Simulation summary

Formula, Symmetry, Case, Method, Cell volume per atom [Å³ per atom], experiment
orthorhombic Ca3Ga5, "Cmcm, no. 63", -, r²SCAN, 22.1, -
cubic Rb4Cl3F, "Pm-3m, no. 221", -, PBEsol+D3, 32.3, -
rhombohedral C, "R-3m, no. 166", at 1 GPa, optB88-vdW, 8.8, "C (Fd-3m) at ambient pressure: volume = 5.67 Å³/atom (283 K, diffraction)"
cubic KSrP, "F-43m, no. 216", -, r²SCAN, 33.9, -
PtCuAl, P3m1, -, PET-OMat-S (machine-learned potential), 14.3, -
monoclinic LiNiO2, "P2_1/c, no. 14", -, HSE06, 8.2, -
rhombohedral LiNO3, "R-3c, no. 167", -, HSE06, 9.7, -
tetragonal Al2PAs, "P-4m2, no. 115", +4.5% biaxial strain in the (001) plane, RPBE, 23.6, -